Computed values

| formula | symmetry | functional | result | lab value |
|---|---|---|---|---|
| La2Co3PtAs4 | P-4m2 | DFT-r2SCAN | energy above the convex hull 72 meV atom⁻¹; cohesive energy 4.76 eV atom⁻¹; density of states at the Fermi energy 0.37 per eV per atom; Sommerfeld constant without mass enhancement 8.8 mJ/(mol K²); density ρ 9.05 g/cc; ΔHf (incl. SOC) -0.835 eV atom⁻¹ | - |
| Sc3Ir2Ga9 | Immm | DFT-r2SCAN | energy above the convex hull 51 meV atom⁻¹; cohesive energy 4.32 eV atom⁻¹; density of states at the Fermi energy 0.25 per eV per atom; Sommerfeld constant without mass enhancement 8.4 mJ/(mol K²); density ρ 8.29 g/cc; ΔHf (incl. SOC) -0.613 eV atom⁻¹ | - |
| Co2NiGa3 | P4/mmm | PBEsol+DMFT | Sommerfeld constant 10.242 mJ/(mol K²) | - |
| half-Heusler MnNiAs | - | DFT-r2SCAN | energy above the convex hull 0.0 meV atom⁻¹; cohesive energy 4.00 eV atom⁻¹; density of states at the Fermi energy 0.29 per eV per atom; Sommerfeld constant without mass enhancement 2.04 mJ/(mol K²); density ρ 7.10 g/cc | - |
| Nb2Co2InSb | I-42d | DFT-r2SCAN | S_vib(50 K) 11.4 J/(mol K); S_vib(100 K) 48.6 J/(mol K); S_vib(200 K) 123.0 J/(mol K); S_vib(298 K) 175.8 J/(mol K); S_vib(600 K) 276.6 J/(mol K); S_vib(1000 K) 351.6 J/(mol K) | - |
| titanium nitride (TiN) | P63/mmc | DFT-r2SCAN | entropy at 298.15 K 29.52 J/(mol K) | TiN (cubic, Fm-3m): standard entropy = 30 J/(mol K) (298 K) |
| U2Ta3Ge4 | Pnma | DFT-r2SCAN | energy above the convex hull 0.0 meV atom⁻¹; cohesive energy 6.07 eV atom⁻¹; density of states at the Fermi energy 0.60 per eV per atom; Sommerfeld constant without mass enhancement 12.78 mJ/(mol K²); density ρ 12.79 g/cc; ΔHf (incl. SOC) -0.499 eV atom⁻¹ | - |
| TaZrV2N4 | Pmm2 | PBEsol+DMFT | Sommerfeld constant 14.040 mJ/(mol K²) | - |
| PdTi3Se6 | R-3 | DFT-r2SCAN | energy above the convex hull 9 meV atom⁻¹; cohesive energy 4.50 eV atom⁻¹; density of states at the Fermi energy 0.32 per eV per atom; Sommerfeld constant without mass enhancement 7.5 mJ/(mol K²); density ρ 5.80 g/cc | - |
| magnesium orthostannate (Mg2SnO4) | Pbam | DFT-r2SCAN | S_vib(50 K) 3.5 J/(mol K); S_vib(100 K) 19.6 J/(mol K); S_vib(200 K) 67.9 J/(mol K); S_vib(298 K) 114.1 J/(mol K); S_vib(600 K) 217.7 J/(mol K); S_vib(1000 K) 302.4 J/(mol K) | - |
| Y3Ni2PtIn3 | P-62m | DFT-r2SCAN | energy above the convex hull 59 meV atom⁻¹; cohesive energy 4.54 eV atom⁻¹; density of states at the Fermi energy 0.90 per eV per atom; Sommerfeld constant without mass enhancement 19.08 mJ/(mol K²); density ρ 8.21 g/cc; ΔHf (incl. SOC) -0.697 eV atom⁻¹ | - |
| La4Pd10In21 | C2/m | DFT-r2SCAN | energy above the convex hull 0.0 meV atom⁻¹; cohesive energy 3.71 eV atom⁻¹; density of states at the Fermi energy 0.31 per eV per atom; Sommerfeld constant without mass enhancement 25.9 mJ/(mol K²); density ρ 8.79 g/cc | - |
| BaCaMgAs2 | Cmc21 | r2SCAN+rVV10 | isochoric molar heat capacity at 50 K 42.5 J/(mol K); isochoric molar heat capacity at 100 K 84.0 J/(mol K); isochoric molar heat capacity at 200 K 111.0 J/(mol K); isochoric molar heat capacity at 298 K 118.0 J/(mol K); isochoric molar heat capacity at 600 K 123.0 J/(mol K); isochoric molar heat capacity at 1000 K 124.0 J/(mol K) | - |
| cadmium telluromolybdate (CdMoTeO6) | P-421m | r2SCAN+rVV10 | isochoric molar heat capacity at 50 K 42.3 J/(mol K); isochoric molar heat capacity at 100 K 89.1 J/(mol K); isochoric molar heat capacity at 200 K 143.1 J/(mol K); isochoric molar heat capacity at 298 K 172.8 J/(mol K); isochoric molar heat capacity at 600 K 207.0 J/(mol K); isochoric molar heat capacity at 1000 K 217.8 J/(mol K) | - |
| Ba2PdPt3In4 | P-4m2 | DFT-r2SCAN | energy above the convex hull 0.0 meV atom⁻¹; cohesive energy 4.26 eV atom⁻¹; density of states at the Fermi energy 0.56 per eV per atom; Sommerfeld constant without mass enhancement 13.3 mJ/(mol K²); density ρ 9.64 g/cc; ΔHf (incl. SOC) -0.758 eV atom⁻¹ | - |
| aluminum arsenide (AlAs) | Pbam | r2SCAN+rVV10, harmonic, at constant volume | r²SCAN-calculated harmonic lattice heat capacity Cv at 298 K 43.8 J/(mol K) | AlAs (F-43m): heat capacity = 45.8 J/(mol K) (300 K) |